DFT results

ZnZrN$_2$ in P$\bar{3}$m1, #164 by r2SCAN+D4 → volume per atom 12.3 Å³ per atom
IrPtSi2 in P21/m, (010) surface, 3.5 Å film by MACE-MPA-0 (machine-learned potential) → surface energy 1.27 J m-2
ThPaHf₃P₅ (thorium protactinium hafnium phosphide) in P6₃mc by the learned potential PET-MAD, at its own relaxed structure and not DFT's → mean atomic volume of the MLFF-optimized structure 20.10 Å³ per atom, ML-potential energy of formation for structures optimised with the same potential -1.486 eV/atom, ΔE$_{MLIP}$ vs. competing phases (all phases MLIP-relaxed) 65 meV per atom
Ca$_3$Fe$_3$O$_8$ in Cm, #8, double counting: following, kelvin: 600 by PBEsol+DMFT at 600 K, paramagnetic → PM-phase electronic gap within DMFT 0.5 eV, largest long-lived local moment along one axis in paramagnetic DMFT 4.6 Bohr magnetons, maximum DMFT instantaneous local moment √⟨m_z²⟩ 4.62 Bohr magnetons
Rb$_3$AuSn$_4$ in Pmmn, #59 by r2SCAN+rVV10 → ρ$_{calc}$ 5.03 g/cm^3, energy above the lowest-energy combination of other phases -30 meV per atom, cohesive energy (E$_{coh}$) 2.90 eV/atom
Sr$_2$Fe$_3$O$_6$Cl in Fmm2, #42 by r2SCAN → theoretical minimum direct band gap 2.65 eV
Au3ScCl6 in P312 by HSE06 → theoretical band-gap energy 2.53 eV
ordered Sn$_{1.5}$Si$_{0.5}$C in P3m1, #156, at 0.5 GPa by PBEsol → theoretical band-gap energy 0.00 eV
Li$_2$Ag in P$\bar{3}$m1, #164 by r2SCAN → net magnetic moment μ 0.00 μB/atom
lanthanum hexaboride in Pm$\bar{3}$m, #221, at 2.5 GPa by r2SCAN → volume per atom 10.1 Å³ per atom; vs lab value: LaB6 (Pm-3m) at ambient pressure: volume = 10.26 Å³/atom (diffraction)
Cs4K3PdP2 in Cmcm by r2SCAN → formation energy from the elements -0.27 eV/atom
Sr$_2$In in I4/mmm, #139 by r2SCAN → theoretical band-gap energy 0.00 eV
AlInSb2 in P-4m2 by PBE → volume per atom 33.5 Å³ per atom
ScTaCN in P4/nmm, wavelength: 633, thickness: 10 by r2SCAN+rVV10, for the best-conducting or the mean polarisation → first plasmon energy E$_p$ (best-conducting or mean polarisation) 16.50 eV
ZrCl3 in P63/mcm, Hf substituting for Zr, 25% Hf by r2SCAN+D3(BJ) → electronic density of states near the Fermi level (within about 0.4 eV) 0.250 states/eV per atom
Cs$_2$LaReO$_6$ in Fm$\bar{3}$m, #225 by r2SCAN+rVV10 → net magnetic moment μ 0.00 μB/atom